Formula	Symmetry	Theory	Result	measured
Ag<sub>2</sub>Pd	C2/m, no. 12	r2SCAN, harmonic	upper-to-lower edge frequency ratio of the lowest phonon band gap (r2SCAN, 1 if no gap) 1; vibrational zero-point energy at the r²SCAN level 22.8 meV/atom; harmonic vibrational entropy at 298 K from r2SCAN 119.7 J/(mol K)	-
silver arsenide (Ag3As)	I4/mmm, no. 139	r²SCAN	E above hull 102 meV/atom; cohesive energy (E<sub>coh</sub>) 2.77 eV per atom; Fermi-level density of states 0.26 per eV per atom; Sommerfeld parameter γ from the bare DOS at E<sub>F</sub> 2.44 mJ/(mol K²); volumetric mass density 9.29 g/cm3	-
manganic phosphate (MnPO4)	C2/c, no. 15	harmonic phonons (r2SCAN+U, with PBEsol+U's Born charges)	ratio of upper to lower edge of the lowest phonon band gap (r2SCAN+U, 1 if no gap) 1.05; phonon zero-point energy E<sub>ZP</sub> from r2SCAN with a Hubbard U correction 92.8 meV/atom; vibrational entropy at 298 K (r2SCAN+U) 87.6 J/(mol K); harmonic lattice specific heat at T = 298 K at the r²SCAN+U level 96.0 J/(mol K)	-
Ag<sub>2</sub>BaSbSe<sub>4</sub>	I222, no. 23	r2SCAN+rVV10	E above hull 91 meV/atom; cohesive energy (E<sub>coh</sub>) 3.45 eV per atom; Fermi-level density of states 0.20 per eV per atom; Sommerfeld parameter γ from the bare DOS at E<sub>F</sub> 3.76 mJ/(mol K²); volumetric mass density 5.83 g/cm3; ΔE<sub>f</sub> with SOC -0.680 eV per atom	-
Fe<sub>2</sub>La<sub>2</sub>Ge<sub>2</sub>C	C2/m, no. 12	r²SCAN	E above hull 7 meV/atom; cohesive energy (E<sub>coh</sub>) 5.18 eV per atom; Fermi-level density of states 0.13 per eV per atom; Sommerfeld parameter γ from the bare DOS at E<sub>F</sub> 2.17 mJ/(mol K²); volumetric mass density 6.80 g/cm3	-
Co2NiCu2	C2/m	PBEsol+DMFT	electronic specific heat coefficient C<sub>el</sub>/T 84.25 mJ/(mol K²)	-
rock-salt ScS	Fm-3m	r2SCAN with the coupling to phonons	r2SCAN electronic specific heat coefficient γ, including any spin-orbit correction 4.56 mJ/(mol K²)	Sommerfeld coefficient 5.16 mJ/(mol K²) (below 9 K, from the specific heat, on a polycrystal)
Cr<sub>2</sub>Ba<sub>2</sub>CsF<sub>11</sub>	I4/mmm, no. 139	r2SCAN+U	vibrational entropy S<sub>vib</sub> at T = 50 K 61 J/(mol K); vibrational entropy S<sub>vib</sub> at T = 100 K 160 J/(mol K); vibrational entropy S<sub>vib</sub> at T = 200 K 330 J/(mol K); vibrational entropy S<sub>vib</sub> at T = 298 K 458 J/(mol K); vibrational entropy S<sub>vib</sub> at T = 600 K 714 J/(mol K); vibrational entropy S<sub>vib</sub> at T = 1000 K 912 J/(mol K)	-
Cr<sub>5</sub>O<sub>9</sub>	P-1, no. 2	r2SCAN+U	E above hull 13 meV/atom; Fermi-level density of states 0.25 per eV per atom; Sommerfeld parameter γ from the bare DOS at E<sub>F</sub> 8.3 mJ/(mol K²); volumetric mass density 4.95 g/cm3	-
U<sub>2</sub>MgCs<sub>2</sub>Te<sub>6</sub>	C2/m, no. 12	r2SCAN+rVV10	E above hull 47 meV/atom; cohesive energy (E<sub>coh</sub>) 3.88 eV per atom; Fermi-level density of states 0.16 per eV per atom; Sommerfeld parameter γ from the bare DOS at E<sub>F</sub> 4.3 mJ/(mol K²); volumetric mass density 5.62 g/cm3; ΔE<sub>f</sub> with SOC -1.119 eV per atom	-
ZnAg<sub>2</sub>	P-62m, no. 189	r²SCAN	E above hull 0.0 meV/atom; cohesive energy (E<sub>coh</sub>) 2.45 eV per atom; Fermi-level density of states 0.26 per eV per atom; Sommerfeld parameter γ from the bare DOS at E<sub>F</sub> 1.83 mJ/(mol K²); volumetric mass density 9.64 g/cm3	-
La<sub>7</sub>As<sub>5</sub>Te	Cmcm, no. 63	r2SCAN+rVV10	E above hull 39 meV/atom; cohesive energy (E<sub>coh</sub>) 5.33 eV per atom; Fermi-level density of states 0.50 per eV per atom; Sommerfeld parameter γ from the bare DOS at E<sub>F</sub> 15.3 mJ/(mol K²); volumetric mass density 6.06 g/cm3; ΔE<sub>f</sub> with SOC -1.689 eV per atom	-
Ti5Co4Rh	P4/mmm	r²SCAN	E above hull 1 meV/atom; cohesive energy (E<sub>coh</sub>) 5.27 eV per atom; Fermi-level density of states 0.58 per eV per atom; Sommerfeld parameter γ from the bare DOS at E<sub>F</sub> 13.7 mJ/(mol K²); volumetric mass density 7.04 g/cm3	-
Al<sub>3</sub>Pd<sub>2</sub>Ir	P4/mmm, no. 123	r²SCAN	E above hull 29 meV/atom; cohesive energy (E<sub>coh</sub>) 5.28 eV per atom; Fermi-level density of states 0.24 per eV per atom; Sommerfeld parameter γ from the bare DOS at E<sub>F</sub> 3.42 mJ/(mol K²); volumetric mass density 9.65 g/cm3; ΔE<sub>f</sub> with SOC -0.921 eV per atom	-
tetragonal MoNd<sub>2</sub>O<sub>6</sub>	I4<sub>1</sub>/acd, no. 142	r²SCAN	vibrational entropy S<sub>vib</sub> at T = 50 K 17.1 J/(mol K); vibrational entropy S<sub>vib</sub> at T = 100 K 56.7 J/(mol K); vibrational entropy S<sub>vib</sub> at T = 200 K 134.1 J/(mol K); vibrational entropy S<sub>vib</sub> at T = 298 K 198.0 J/(mol K); vibrational entropy S<sub>vib</sub> at T = 600 K 333.0 J/(mol K); vibrational entropy S<sub>vib</sub> at T = 1000 K 441.9 J/(mol K)	-
Cr<sub>3</sub>CoY<sub>4</sub>O<sub>12</sub>	P-1, no. 2	r2SCAN+U	constant-volume heat capacity at 50 K 36 J/(mol K); constant-volume heat capacity at 100 K 128 J/(mol K); constant-volume heat capacity at 200 K 290 J/(mol K); constant-volume heat capacity at 298 K 376 J/(mol K); constant-volume heat capacity at 600 K 462 J/(mol K); constant-volume heat capacity at 1000 K 486 J/(mol K)	-